InAl3Sb4 [P-43m] / r2SCAN with spin–orbit coupling (remark: The undoped crystal's own electrons and holes change the coefficient by 10 μV/K or more up to 10¹⁸ per cm³ at 900 K, and the second set's often at heavier doping and lower temperature too. Those values hang on the gap, and on giving electrons and holes the same relaxation time. r2SCAN usually makes a gap too narrow. HSE06 gives these bands a gap of 1.27 eV) / undoped conductivity over relaxation time (600 K): 0.00024 ×10¹⁸ per Ω m s / undoped conductivity over relaxation time (900 K): 0.012 ×10¹⁸ per Ω m s
Ba2 Ga1 Ir1 O6 [Fm-3m, no. 225] / r²SCAN / mean spins with what they induce (Ir): 1.99 μB
Lu1 Rb2 S4 Sc1 [P-3m1, no. 164], at 600 K / r2SCAN+rVV10 / median free path (heat carriers): 9.9 nm / median speed (heat carriers): 2.2 km/s / median lifetime (heat carriers): 5.2 ps
Cu3 In1 [P6$_3$/mmc, no. 194] / PBEsol / energy of formation: -0.01 eV/atom
Zr2Co21B6 [Fm-3m] / r²SCAN / colour CIELAB (L*): 81 / colour CIELAB (b*): 6 / colour CIELAB (C*): 6
Ba2 Nb4 O9 Ta1 [P4/mmm, no. 123] / r²SCAN / permittivity at 633 nm (ε1): 4.1 / permittivity at 633 nm (ε2): 7.7
WAs2 [C2/m] / r²SCAN / permittivity at 633 nm (ε1): 16 / permittivity at 633 nm (ε2): 16
Hg1 Te4 Zn3 [Pmn2$_1$, no. 31], Te$_{Zn}$, site 2a at 0 0.83 0.5, in the growth that favours it most / r2SCAN+rVV10 with HSE06 band edges / formation energy with Fermi level at valence band top (charge +2): 1.15 eV / formation energy with Fermi level at valence band top (charge +1): 1.30 eV / formation energy with Fermi level at valence band top (charge 0): 1.65 eV / formation energy with Fermi level at valence band top (charge -1): 2.94 eV / formation energy with Fermi level at valence band top (charge -2): 3.95 eV
Br1 Cl3 H2 U2 [P3m1, no. 156] / r2SCAN+rVV10 shifted to the HSE06 gap / calculated onset above band gap: 0.01 eV / onset of direct absorption at 10 per μm: 2.92 eV / direct absorption at 589 nm: 0.00 per μm / efficiency of an ideal solar cell 0.5 μm thick by direct absorption: 14.6 %
O4 Si1 Sn1 [Cmmm, no. 65], at 5 GPa / DD-r2SCANH / calculated smallest direct gap: 5.662 eV
K2PdPtO4 [Amm2] / r²SCAN / electron mass (along a): 13 m_e / electron mass (along b): 49 m_e
Ir1 Mo1 V6 [Amm2, no. 38] / r²SCAN / states at the Fermi level per eV per atom of its element (V 3d): 0.78 / states at the Fermi level per eV per atom of its element (Mo 4d): 0.36 / states at the Fermi level per eV per atom of its element (Ir 5d): 0.20
B2 In1 Ru5 Y2 [P4/mbm, no. 127] / r²SCAN / permittivity at 633 nm (ε1): -2.1 / permittivity at 633 nm (ε2): 13
Ba1 Fe1 K1 Na2 O18 Si4 Ti3 [P1, no. 1] / r2SCAN+U / mean Bader basin volume (O): 15.6 Å³
Ag1 Cl6 Mo1 [R-3, no. 148], -1% uniaxial strain along [1-100] / r²SCAN / lattice constant c: 17.17 Å / density: 3.647 g/cm³ / mean distance to the nearest neighbour: 2.383 Å / shortest distance from Cl to its first shell of neighbours: 2.338 Å / longest distance from Cl to its first shell of neighbours: 2.344 Å / mean transverse strain: 0.316 %
Mn1 Na1 O4 [P2$_1$/c, no. 14] / HSE06 / calculated band gap: 3.18 eV
Br2 Cs2 I4 Te1 [I4/mmm, no. 139] / r2SCAN+rVV10 / mean Bader charge (Cs): 0.85 e / mean Bader charge (Te): 1.08 e / mean Bader charge (I): -0.42 e / mean Bader charge (Br): -0.54 e
C1 Fe1 Mg1 Ni2 [P4/mmm, no. 123] / PBEsol / lowest optical phonon at the zone centre (negative if imaginary): 111.4 cm⁻¹
At2 O7 Ti1 [Cmcm, no. 63] / r²SCAN / field gradient Vzz (Ti): -5.73 ×10²¹ V/m² / field gradient's asymmetry (Ti): 0.07 / quadrupole coupling size (Ti): 34.2 MHz / highest NQR line (Ti): 7.33 MHz / field gradient Vzz (At): -66.3 ×10²¹ V/m² / field gradient's asymmetry (At): 0.67
Mg1 O2 Zn1 [P3m1, no. 156] / HSE06@PBE / calculated band gap: 3.58 eV; vs measured: Mg0.5Zn0.5O (alloy): band gap 4.5 eV (film, metastable solid solution)
CaMo2Ge2C [P4/mmm] / r²SCAN / resistivity times mean free path along worst axis: 49.8 ×10⁻¹⁶ Ω m²
P2 S3 Se3 Sn1 [R3, no. 146], holes / r2SCAN with spin–orbit coupling (remark: The undoped crystal's own electrons and holes change the coefficient by 10 μV/K or more up to 10¹⁸ per cm³ at 900 K, and the second set's often at heavier doping and lower temperature too. Those values hang on the gap, and on giving electrons and holes the same relaxation time. r2SCAN usually makes a gap too narrow. HSE06 gives these bands a gap of 1.51 eV) / Seebeck coefficient at 600 K (doping 1e+18 per cm³): 694 μV/K / Seebeck coefficient at 600 K (doping 1e+19 per cm³): 496 μV/K / Seebeck coefficient at 600 K (doping 1e+20 per cm³): 298 μV/K / Seebeck coefficient at 600 K (doping 1e+21 per cm³): 110 μV/K
C$_6$H$_{12}$N$_2$S$_4$ [P-1, no. 2], at 2 GPa / LDA / volume: 8.8 Å³/atom
FeNi2 [C2/m] / r2SCAN with spin–orbit coupling / magnetic anisotropy constant: 0.095 MJ/m³ / magnetic anisotropy energy: 0.0065 meV per magnetic atom / magnetic anisotropy field: 0.15 T / magnetic hardness parameter: 0.22 / bound on the energy product: 172 kJ/m³ / spin magnetisation: 1.58 T; vs measured: FeNi2 (alloy, Fm-3m): saturation moment per atom 1.444 μB (2 K, SQUID)
amorphous Si71Y29 oxynitride with 39% N / r2SCAN+rVV10 (remark: a learned potential made the glass) / electronic dielectric constant: 3.45 / static dielectric constant: 10.1
Ir4 Mg8 Sr1 [I4/mmm, no. 139] / r²SCAN / calculated band gap: 0.00 eV
NbRh3Al2 [P4/mmm] / r²SCAN / field gradient Vzz (Nb): -1.71 ×10²¹ V/m² / field gradient's asymmetry (Nb): 0.00 / quadrupole coupling size (Nb): 13.2 MHz / highest NQR line (Nb): 2.20 MHz / field gradient Vzz (Al): -0.20 ×10²¹ V/m² / field gradient's asymmetry (Al): 0.00
V2RuPt [C2/m] / r²SCAN / states at Fermi level with spin-orbit coupling: 0.39 per eV per atom / cohesive energy with spin-orbit coupling: 5.59 eV/atom
I7 Nb3 Te1 [P3m1, no. 156] / r2SCAN with spin–orbit coupling (remark: The undoped crystal's own electrons and holes change the coefficient by 10 μV/K or more up to 10¹⁹ per cm³ at 600 K and up to 10²⁰ at 900 K, and the second set's often at heavier doping and lower temperature too. Those values, of which some even have their sign reversed, hang on the gap, and on giving electrons and holes the same relaxation time. r2SCAN usually makes a gap too narrow. HSE06 gives these bands a gap of 1.08 eV) / undoped Seebeck coefficient (a, 300 K): -126 μV/K / undoped Seebeck coefficient (a, 600 K): -136 μV/K / undoped Seebeck coefficient (a, 900 K): -85 μV/K / undoped Seebeck coefficient (c, 300 K): -670 μV/K / undoped Seebeck coefficient (c, 600 K): -436 μV/K / undoped Seebeck coefficient (c, 900 K): -324 μV/K
Ca1 Os1 Si1 [P4/nmm, no. 129] / r²SCAN / interband ε2 (0.5 eV): 2.1 / interband ε2 (0.75 eV): 12 / interband ε2 (1 eV): 42 / interband ε2 (1.25 eV): 33 / interband ε2 (1.5 eV): 18 / interband ε2 (2 eV): 7.7
Sc3CuAu2Zn3 [P-62m] / r²SCAN / mean Bader charge (Sc): 1.63 e / mean Bader charge (Cu): -0.80 e / mean Bader charge (Au): -1.75 e / mean Bader charge (Zn): -0.20 e
Y$_2$Mo$_2$O$_7$ pyrochlore / r²SCAN / density: 5.91 g/cm³ / energy above competing phases: 53 meV/atom / cohesive energy: 6.48 eV/atom / states at Fermi level: 0.23 per eV per atom